We ran r2SCAN+U on K2NpTaO6 (Fm-3m) and found that its volume is 14 Å^3/atom.
When PdCu3Zn4 (P4/mmm) is calculated with DFT-r2SCAN, the volume is 13 Å^3/atom.
We ran r2SCAN+rVV10 on PuBiTl2S4 (#10) and found that its volume is 27 Å^3/atom.
We ran r2SCAN+rVV10 on C18H18INOS (#2) and found that its volume is 10 Å^3/atom.
When wurtzite indium(III) arsenide is calculated with r2SCAN+rVV10, the volume is 28 Å^3/atom. As measured, InAs (F-43m) has a volume of 27.79 Å³/atom (diffraction).
We ran MS-PBEl on TlKSeS (#46) (+0.75% uniaxial strain along [010]) and found that its volume is 30 Å^3/atom.
We ran r2SCAN+rVV10 on LaCs3Sb2Te6 (#12) and found that its volume is 40 Å^3/atom.
We ran DFT-r2SCAN on Pt2Ni5Mo2 (#12) and found that its volume is 13 Å^3/atom.
We ran r2SCAN+rVV10 on Cu2LaBaSb2 (#164) and found that its volume is 27 Å^3/atom.
When UPdRbS3 (#63) is calculated with r2SCAN+rVV10, the volume is 24 Å^3/atom.
When AlIrRhTa (#47) is calculated with DFT (LDA), the volume is 15 Å^3/atom.
We ran DFT (LDA) on fcc calcium (#225) (+1.5% uniaxial strain along [111]) and found that its volume is 38 Å^3/atom. Experimentally, unstrained Ca (Fm-3m) has a volume of 43.63 Å³/atom (299 K, diffraction).
We ran DFT-r2SCAN on Ba5Sr (Cmmm) and found that its volume is 65 Å^3/atom.
When Al3GaSc2N6 (#156) is calculated with PET-MAD-S 1.6 (machine-learned potential), the volume is 9 Å^3/atom.
We ran r2SCAN+rVV10 on Sn2PbHg3NaK5 (#12) and found that its volume is 34 Å^3/atom.
We ran DFT-HSE06 on WAs (#62) (+1% biaxial strain in the (001) plane) and found that its volume is 16 Å^3/atom.